formula  symmetry  functional  remark  result  lab value
TeO2(101) [P41212] covered by ZrN(100) [Fm-3m]  -  r2SCAN+rVV10  this method failed a lab check: work of separation  W_sep 2.29 J m⁻²  -
FeAu4PdSb  P4/mmm  MACE-MPA-0 (machine-learned potential)  not the ground state  ΔHf 0.04 eV atom⁻¹  -
ZnPtF6  R-3  DFT (r2SCAN)  -  mean atomic volume 12.3 Å³ per atom  volume = 12.37 Å³/atom (diffraction)
Sr2Ga7Si  P-4m2  DFT (r2SCAN)  metallic, and in good metals electrons carry most of the heat  ratio of bulk to shear moduli (K/G) 2.00; P-wave velocity VP 4.25 km s⁻¹; transverse speed of sound 2.33 km s⁻¹; average sound velocity 2.59 km s⁻¹; Debye temperature 280 K; κ_min 0.65 W/m·K  -